Compound & Symmetry & experimental value & Theory & Remark & Result \\
\hline
SrV2O6 & P-31m & - & HSE06 & - & electronic dielectric constant 5.17; refractive index n 2.27; n_max − n_min 0.629; sub-bandgap reflectance 0.151; electronic part of the polarisability (αel) 15.9 Å³ per formula unit \\
Ca3FeRhO6 & R-3c & - & HSE06, on the structure from r²SCAN & - & electronic dielectric constant 4.60 \\
HIO3 & P212121 & refractive index = 1.9 (α, visible), size of the birefringence = 0.1371 (α, single crystal, at 1064 nm) & r²SCAN and r²SCAN+rVV10 & - & electronic dielectric constant 4.08; ionic dielectric constant 5.39; refractive index n 2.02; n_max − n_min 0.172; sub-bandgap reflectance 0.114; electronic part of the polarisability (αel) 7.23 Å³ per formula unit \\
MgScAlO4 & R3m & MgScAlO4 (R-3m): refractive index = 1.7489 (at 1690 nm, along c, Mueller-matrix ellipsometry) & HSE06 & - & electronic dielectric constant 3.25; refractive index n 1.80; n_max − n_min 0.087; sub-bandgap reflectance 0.082; electronic part of the polarisability (αel) 7.70 Å³ per formula unit \\
Sn(BF4)F & Cc & - & HSE06 & - & electronic dielectric constant 2.36; refractive index n 1.54; n_max − n_min 0.044; sub-bandgap reflectance 0.045; electronic part of the polarisability (αel) 7.30 Å³ per formula unit \\
BaZnP2O7 (barium zinc pyrophosphate) & P-1 & - & r2SCAN & - & electronic dielectric constant 2.84; ionic dielectric constant 5.93; refractive index n 1.69; n_max − n_min 0.047; sub-bandgap reflectance 0.065; electronic part of the polarisability (αel) 13.1 Å³ per formula unit \\
Sr4V4O11 & Pm & - & HSE06 & - & electronic dielectric constant 5.72; refractive index n 2.39; n_max − n_min 0.168; sub-bandgap reflectance 0.168; electronic part of the polarisability (αel) 34.5 Å³ per formula unit \\
hexagonal bismuth phosphate & P3_121 & - & r2SCAN & - & electronic dielectric constant 3.41; ionic dielectric constant 17.4; refractive index n 1.85; n_max − n_min 0.090; sub-bandgap reflectance 0.088; electronic part of the polarisability (αel) 9.74 Å³ per formula unit \\
Ca3Mg2Cu2P4 & P-3m1 & - & HSE06 & - & electronic dielectric constant 8.46; refractive index n 2.91; n_max − n_min 0.138; sub-bandgap reflectance 0.239; electronic part of the polarisability (αel) 36.8 Å³ per formula unit \\
rock-salt lutetium nitride & - & - & HSE06 & - & electronic dielectric constant 8.36; refractive index n 2.89; n_max − n_min 0.000; sub-bandgap reflectance 0.236; electronic part of the polarisability (αel) 4.51 Å³ per formula unit \\
K2Cd(N3)4 & C2/m & - & HSE06 & - & electronic dielectric constant 2.61; refractive index n 1.62; n_max − n_min 0.448; sub-bandgap reflectance 0.056; electronic part of the polarisability (αel) 20.0 Å³ per formula unit \\
CdBeSe2 & Pna21 & - & HSE06 & - & electronic dielectric constant 5.91; refractive index n 2.43; n_max − n_min 0.056; sub-bandgap reflectance 0.174; electronic part of the polarisability (αel) 13.2 Å³ per formula unit \\
CaYON & P4/mmm & - & r2SCAN & - & electronic dielectric constant 6.11; ionic dielectric constant 36.0; refractive index n 2.47; n_max − n_min 0.317; sub-bandgap reflectance 0.180; electronic part of the polarisability (αel) 8.59 Å³ per formula unit \\
SrCu2GeS4 & P3221 & - & HSE06 & - & electronic dielectric constant 6.01; refractive index n 2.45; n_max − n_min 0.001; sub-bandgap reflectance 0.177; electronic part of the polarisability (αel) 24.7 Å³ per formula unit \\
ZrNbO3N & Pca2_1 & - & HSE06 & - & electronic dielectric constant 6.47; wavenumber of the lowest optical phonon at the Γ point 89 1/cm; highest zone-centre vibrational frequency including the LO shift 853 1/cm \\
Tl3Cu3Ta2S8 & C2 & - & HSE06 & - & electronic dielectric constant 5.97; refractive index n 2.44; n_max − n_min 0.121; sub-bandgap reflectance 0.176; electronic part of the polarisability (αel) 56.8 Å³ per formula unit \\
CaCrF6 & R-3 & - & PBEsol+U & - & electronic dielectric constant 2.45; ionic dielectric constant 3.91; refractive index n 1.57; n_max − n_min 0.014; sub-bandgap reflectance 0.049; electronic part of the polarisability (αel) 9.48 Å³ per formula unit \\
Sr2CoF6 & P2_1/c & - & r²SCAN+U and HSE06 & - & electronic dielectric constant 2.18; ionic dielectric constant 4.77; refractive index n 1.48; n_max − n_min 0.027; sub-bandgap reflectance 0.037; electronic part of the polarisability (αel) 8.92 Å³ per formula unit \\
BaAgAsS3 & C2/m & - & r²SCAN and r²SCAN+rVV10 & has imaginary modes & electronic dielectric constant 6.44; refractive index n 2.54; n_max − n_min 0.191; sub-bandgap reflectance 0.189; electronic part of the polarisability (αel) 23.0 Å³ per formula unit; max. polar LO freq. 426 1/cm \\
ScAl7N8 & Cm & - & HSE06 & - & electronic dielectric constant 4.39; refractive index n 2.10; n_max − n_min 0.038; sub-bandgap reflectance 0.125; electronic part of the polarisability (αel) 22.0 Å³ per formula unit \\
Li4Be3(PO4)3Br & P-43n & - & r2SCAN & - & electronic dielectric constant 2.47; ionic dielectric constant 2.61; refractive index n 1.57; n_max − n_min 0.000; sub-bandgap reflectance 0.049; electronic part of the polarisability (αel) 20.6 Å³ per formula unit \\
C6H10N4O8S2Zn & P-1 & - & r²SCAN and r²SCAN+rVV10 & - & electronic dielectric constant 2.65; ionic dielectric constant 1.97; refractive index n 1.63; n_max − n_min 0.158; sub-bandgap reflectance 0.057; electronic part of the polarisability (αel) 25.4 Å³ per formula unit \\
LaInOSe2 & P4/nmm & - & HSE06 & - & electronic dielectric constant 7.19; refractive index n 2.68; n_max − n_min 0.065; sub-bandgap reflectance 0.209; electronic part of the polarisability (αel) 18.5 Å³ per formula unit \\
scheelite-type cesium perrhenate & - & - & r²SCANh & - & electronic dielectric constant 2.50; wavenumber of the lowest optical phonon at the Γ point 33 1/cm; highest zone-centre vibrational frequency including the LO shift 1021 1/cm \\
Ba3Gd4O9 & R3 & - & r²SCAN and HSE06 & - & electronic dielectric constant 3.76; refractive index n 1.94; n_max − n_min 0.016; sub-bandgap reflectance 0.102; electronic part of the polarisability (αel) 32.4 Å³ per formula unit; max. polar LO freq. 644 1/cm \\
NiScF6 & R-3 & - & r²SCAN+U and PBEsol+U & - & electronic dielectric constant 3.03; ionic dielectric constant 5.77; refractive index n 1.74; n_max − n_min 0.037; sub-bandgap reflectance 0.073; electronic part of the polarisability (αel) 10.0 Å³ per formula unit \\
Ti2WO6 & C2/m & - & r²SCAN+U and HSE06 & - & electronic dielectric constant 9.03; ionic dielectric constant 49.7; refractive index n 3.00; n_max − n_min 0.234; sub-bandgap reflectance 0.251; electronic part of the polarisability (αel) 16.7 Å³ per formula unit \\
Cs2TiGe3O9 & P6_3/m & - & r2SCAN & - & electronic dielectric constant 3.48; ionic dielectric constant 8.33; refractive index n 1.87; n_max − n_min 0.100; sub-bandgap reflectance 0.091; electronic part of the polarisability (αel) 25.4 Å³ per formula unit \\
Hg2Mn2SF6 & Fd-3m & - & HSE06 & - & electronic dielectric constant 3.32; refractive index n 1.82; n_max − n_min 0.000; sub-bandgap reflectance 0.085; electronic part of the polarisability (αel) 17.4 Å³ per formula unit \\
Pb3Zn3WO6(PO4)2 & P321 & - & r2SCAN & - & electronic dielectric constant 4.02; ionic dielectric constant 17.7; refractive index n 2.01; n_max − n_min 0.039; sub-bandgap reflectance 0.112; electronic part of the polarisability (αel) 37.9 Å³ per formula unit \\
MgInGaO4 & P4_122 & - & r²SCANh & - & electronic dielectric constant 3.57; wavenumber of the lowest optical phonon at the Γ point 96 1/cm; highest zone-centre vibrational frequency including the LO shift 721 1/cm \\
InGa2N3 & Cc & InGa2N3 (alloy, P63mc): electronic permittivity = 5.48 (film, NIR-UV spectroscopic ellipsometry) & r2SCAN & - & electronic dielectric constant 6.37; ionic dielectric constant 4.91; refractive index n 2.52; n_max − n_min 0.018; sub-bandgap reflectance 0.187; electronic part of the polarisability (αel) 11.6 Å³ per formula unit \\